Reported measurements

When Hg3Se2F2 (I213, 28 atoms per cell) is measured, the cell volume V is 590 Å³.
When LuCu2Si2 (ThCr2Si2 type, I4/mmm, Z = 2, powder, 300 K, X-ray diffraction) is measured, the cell volume V is 152.6 Å³.
When NbSiPt (Pnma, Z = 4, diffraction) is measured, the cell volume V is 180 Å³.
When BaThO3 (E2_1 (perovskite type), Pm-3m, Z = 1) is measured, the cell volume V is 90.52 Å³.
When BaNiO2 (Cmcm, 16 atoms per cell, diffraction) is measured, the cell volume V is 250.6 Å³.
When LuPtSn (Fe2P type, P-62m, Z = 3) is measured, the cell volume V is 184.1 Å³.
Researchers measured ZnMnO3 (R-3, hexagonal axes, Z = 6, powder neutron diffraction) and found that its cell volume V is 294.3 Å³.
When PrCuSi (P63/mmc, 6 atoms per cell, 300 K, neutron powder diffraction) is measured, the cell volume V is 122 Å³.
When Cu2Se (berzelianite, Fm-3m, 12 atoms per cell) is measured, the cell volume V is 189 Å³.
When CuTaN2 (R-3m, hexagonal axes, 12 atoms per cell, powder) is measured, the cell volume V is 148.5 Å³.
Researchers measured DyTiGe (P4/nmm, 6 atoms per cell, powder X-ray diffraction) and found that its cell volume V is 123.3 Å³.
When Ba5LiNb4O15 (R-3m, hexagonal axes, Z = 3, 298 K, diffraction) is measured, the cell volume V is 1040 Å³.
Researchers measured NdOCl (PbFCl type, P4/nmm, Z = 2) and found that its cell volume V is 109.8 Å³.
Researchers measured TiP (TiAs type, P63/mmc, Z = 4, 298 K) and found that its cell volume V is 125.6 Å³.
When NdCu3(RuO3)4 (Im-3, 40 atoms per cell, 175 K, neutron powder diffraction) is measured, the cell volume V is 414.4 Å³.
When C12H12Cl4N2Pd (P-1, Z = 1, 193 K, diffraction) is measured, the cell volume V is 363.8 Å³.
When Cr3Si (cubic, Pm-3n, Z = 2) is measured, the cell volume V is 94.69 Å³.
When Na (bcc, Im-3m, 2 atoms per cell) is measured, the cell volume V is 76.23 Å³.
When Ba3U2As4O19 (C2/c, 112 atoms per cell, 293 K, diffraction) is measured, the cell volume V is 1757 Å³.
Researchers measured U (γ, bcc, Im-3m, 2 atoms per cell, 1100 K) and found that its cell volume V is 44.17 Å³.
When TaSe2 (1T, P-3m1, Z = 1) is measured, the cell volume V is 65.57 Å³.
When GdRh3B (cubic perovskite, Pm-3m, 5 atoms per cell, powder XRD) is measured, the cell volume V is 73.61 Å³.
Researchers measured La3InO (Pm-3m, 5 atoms per cell, powder) and found that its cell volume V is 139.8 Å³.
Researchers measured TbVO3 (Pnma, Z = 4, single crystal, 295 K, single-crystal neutron diffraction) and found that its cell volume V is 226.8 Å³.